Computed values

Calculations on tetragonal Cu2GaAlTe4 [I-4] with HSE06 hybrid DFT yield a computed smallest direct gap of 1.68 eV, a computed Eg^SOC of 1.42 eV, a volumetric mass density of 5.51 g/cc and an energy relative to competing phases of 0 meV atom⁻¹. Experiment gives Cu2GaAlTe4 (alloy, I-42d) a band gap of 1.65 eV (film, optical absorption).

With r2SCAN meta-GGA, we obtain for tetragonal LaHfCo [P4/nmm] a real part of the relative permittivity at 633 nm of 2.1 and an Im(ε) at 633 nm of 23.

With r2SCAN meta-GGA, we obtain for monoclinic Au5Sb [C2/m] a worst-axis resistivity scaling figure of merit ρ0 × λ of 15.2 ×10⁻¹⁶ Ω m².

Calculations on cubic TaFeRhZn [F-43m] with r2SCAN+SOC yield an orbital contribution to the Fe magnetic moment with spins oriented along the c axis of 0.055 μB.

Calculations on positive charge carriers (holes) in tetragonal Ag6SiO4(SeO4) [I41/amd] with HSE06+SOC yield an absolute Seebeck coefficient S(T = 600 K) at doping level N = 1e+18 cm⁻³ of 604 uV/K, an absolute Seebeck coefficient S(T = 600 K) at doping level N = 1e+19 cm⁻³ of 409 uV/K, an absolute Seebeck coefficient S(T = 600 K) at doping level N = 1e+20 cm⁻³ of 217 uV/K and an absolute Seebeck coefficient S(T = 600 K) at doping level N = 1e+21 cm⁻³ of 51 uV/K.

With r2SCAN+SOC, we obtain for Sc4CoRh2Au [R-3m] an orbital contribution to the Co magnetic moment with spins oriented along the c axis of 0.051 μB and a m_orb(Co) for M ∥ a of 0.049 μB.

Calculations on YScMo2C3 [Cm] with r2SCAN meta-GGA yield a shear modulus of elasticity of 89.3 GPa, a Young's modulus of 228 GPa, a Poisson's ratio (μ) of 0.28, a volumetric mass density of 6.12 g/cc, a bulk modulus (K) of 168 GPa and an elastic anisotropy (universal index) of 0.19.

With r2SCAN meta-GGA, we obtain for CaAg on 4H-SiC(0001) an interfacial energy γ of 1.52 J m-2.

With r2SCAN+rVV10 with HSE06 band edges, we obtain for I-42d SiO2 (100) covered by Pm-3n Nb3Sn (100) (remark: this method failed a lab check: a barrier's change between two metals on one substrate) an n-type Schottky barrier of 2.83 eV and a p-type Schottky barrier of 4.99 eV.

With HSE06 hybrid DFT, we obtain for a Co-on-Cd substitution in chalcopyrite CdSiP2 a ZPL energy for hole capture by the -1 charge state of 1.55 eV, a structural relaxation energy after a defect of charge -1 captures a hole of 0.20 eV, an average vibrational quantum for hole capture by a center of charge -1 of 31 meV, a lower bound on the HR factor for hole capture at charge -1 of 6.6, a crossing-point barrier for nonradiative multiphonon hole capture by the center in charge state -1 of 2.24 eV and a luminescence band maximum for radiative capture of a hole by the defect with charge -1 of 1.35 eV.

Calculations on trigonal Ba2CaTe3 [P-3m1] with r2SCAN+rVV10 yield an atomic volume of 39.2 Å^3/atom.

Calculations on a N-on-O substitution in monoclinic RbZn4(BO3)3 [P2/c] (4g site at (0.27, 0.3, 0.04)) with r2SCAN with HSE06 band edges yield a (+/0) defect level above the top of the valence band of 0.78 eV, a (+/0) defect level below the bottom of the conduction band of 3.98 eV, a (0/−) defect level above the top of the valence band of 2.26 eV and a (0/−) defect level below the bottom of the conduction band of 2.51 eV.

With rVV10, we obtain for trigonal NbMoSeTe3 [P3m1] (+3% biaxial strain in (0001), no Poisson relaxation) (remark: doubtful: two programs disagree under rVV10) an electronic DOS in a window of about ±0.2 eV centered on the Fermi energy of 0.450 states/eV per atom.

With r2SCAN+rVV10, we obtain for I4/mmm Pt2Si(100) on P-3m1 BaMg2Bi2(10-11) (remark: this method failed a lab check: work of separation) an ideal work of separation of 1.45 J m-2.

Calculations on tetragonal NaPrRuH6 [P4/nmm] with HSE06 hybrid DFT yield a computed E_gap of 3.56 eV.

With SOGGA, we obtain for Y4Au2ZnGa [R-3m] an electronic DOS in a window of about ±0.2 eV centered on the Fermi energy of 0.820 states/eV per atom.

With r2SCAN+rVV10, we obtain for Na2ScNpTe4 [P2/m] an E_hull of 17 meV atom⁻¹, an E_coh per atom of 4.03 eV per atom, a volumetric mass density of 5.68 g/cc and a formation energy per atom including spin-orbit coupling of -1.304 eV per atom.

Calculations on rhombohedral GdScO3 [R-3] with r2SCAN meta-GGA yield a hole effective mass in the ab plane of 2.9 mₑ and a hole effective mass along c of 3.4 mₑ.

With r2SCAN meta-GGA, we obtain for orthorhombic YBO2Se [Cmc21] (remark: without LO-TO splitting) a top zone-centre optical mode of 1496 cm-1.

With HSE06 hybrid DFT, we obtain for monoclinic YIrO4 [P21/c] a maximum magnitude of the atomic-sphere moment μ(Ir) of 0.83 μB and a maximum magnitude of the atomic-sphere moment μ(O) of 0.31 μB.

Calculations on monoclinic CaCoSi2 [P21/m] with r2SCAN meta-GGA yield an imaginary part of the dielectric constant due to interband transitions at 0.5 eV of 22, an imaginary part of the dielectric constant due to interband transitions at 0.75 eV of 21, an imaginary part of the dielectric constant due to interband transitions at 1 eV of 20, an imaginary part of the dielectric constant due to interband transitions at 1.25 eV of 22, an imaginary part of the dielectric constant due to interband transitions at 1.5 eV of 21 and an imaginary part of the dielectric constant due to interband transitions at 2 eV of 16.

Calculations on a F-on-O substitution in hexagonal LiNbO2 [P63/mmc] with r2SCAN with HSE06 band edges (remark: further charges may be stable) yield a FWHM at 300 K of the luminescence from hole capture by a centre of charge 0 of 0.49 eV.

Calculations on hexagonal Li3As [P63/mmc] with r2SCAN+SOC (remark: The undoped crystal's own electrons and holes change the coefficient by 10 μV/K or more up to 10¹⁸ per cm³ at 900 K, and the second set's often at heavier doping and lower temperature too. Those values hang on the gap, and on giving electrons and holes the same relaxation time. r2SCAN usually makes a gap too narrow. HSE06 gives these bands a gap of 1.08 eV) yield a σ/τ (undoped, 600 K) of 0.00042 ×10¹⁸ per Ω m s and a σ/τ (undoped, 900 K) of 0.018 ×10¹⁸ per Ω m s.

Calculations on monoclinic SnHPO3 [Cc] with r2SCAN+rVV10 yield a me* (8° from c*) of 0.97 mₑ, an electron effective mass at 8° from the a axis of 2.6 mₑ and a me*[010] of 7.1 mₑ.

With r2SCAN meta-GGA, we obtain for ScTaNi2Pt4 [Pmm2] a Pt 5d electron count per atom (filled states) of 8.9 and an occupied Pt 5d band centre relative to EF of -3.78 eV.

With r2SCAN+rVV10, we obtain for monoclinic K3SmAs2S8 [C2/c] a K 3p electron count per atom (filled states) of 6.0, a DOS-weighted average of E − E_VBM over occupied K 3p states of -12.83 eV, a Sm 5d electron count per atom (filled states) of 1.8, an As 4s electron count per atom (filled states) of 1.4, a DOS-weighted average of E − E_VBM over occupied As 4s states of -12.90 eV and an As 4p electron count per atom (filled states) of 2.7.

Calculations on Ta10Ga6N [P-31m] with r2SCAN meta-GGA yield a spectral reflectance R(λ) at 450 nm of 51 %, a spectral reflectance R(λ) at 550 nm of 56 %, a spectral reflectance R(λ) at 633 nm of 53 % and a spectral reflectance R(λ) at 650 nm of 52 %.

With r2SCAN with HSE06 band edges, we obtain for a S vacancy defect in skutterudite Co2Ge3S3 [R-3] (18f (0.05, 0.45, 0.1), growth conditions giving the lowest defect formation energy) (remark: further charges may be stable) a formation energy (EF = Eg/2) of 2.36 eV.

Calculations on rhombohedral Ti2In2N [R-3m] with r2SCAN meta-GGA yield a phonon-limited basal-plane resistivity at 300 K of 30.43 μΩ-cm, a c-axis electron-phonon resistivity at 300 K of 91.41 μΩ-cm, a dimensionless electron–phonon coupling λel-ph of 1.098 and a mean free path of electrons at 300 K of 6.338 nm.

With r2SCAN meta-GGA, we obtain for rhombohedral Co2ZnC [R-3m] an average volume of cobalt atoms by Bader partitioning of 9.8 Å³, an average volume of zinc atoms by Bader partitioning of 13.4 Å³ and an average volume of carbon atoms by Bader partitioning of 7.6 Å³.

Calculations on Sr3Ni4Sb4 [I-42m] with GGA-PBEsol yield an electronic DOS in a window of about ±0.4 eV centered on the Fermi energy of 0.659 states/eV per atom.

Calculations on monoclinic C3H8NaO6P [P21/c] with r2SCAN+rVV10 yield a band gap pressure coefficient of -33.5 meV/GPa, a computed bandgap volume deformation potential αV of 0.75 eV, a computed slope of the minimum direct gap vs. ln(V/V0) of 0.75 eV and a bulk modulus (K) of 22.3 GPa.